compound	symmetry	case	theory	result	experiment
MnFe₄C₃	Cmcm	double counting: fixed, bands: pbesol, kelvin: 600	PBEsol+DMFT at 600 K with a fixed double counting, paramagnetic	DMFT spectral gap in the paramagnetic state 0.0 eV; DFT+DMFT mass enhancement factor 2.89; Sommerfeld parameter γ per f.u. in dynamical mean-field theory (DMFT) 112.6 mJ/(mol K²); largest persistent on-site moment along one axis in the paramagnetic DMFT solution 1.35 μ_B; largest unscreened (instantaneous) local moment along one axis within DMFT 2.13 μ_B	-
orthorhombic nickel monosilicide	Pnma	double counting: fixed, bands: r2scan, kelvin: 600	r2SCAN+DMFT at 600 K with a fixed double counting, paramagnetic	DMFT spectral gap in the paramagnetic state 0.0 eV; DFT+DMFT mass enhancement factor 1.10; largest persistent on-site moment along one axis in the paramagnetic DMFT solution 0.00 μ_B	NiSi (Pnma): band gap 0 eV (a metal, no gap)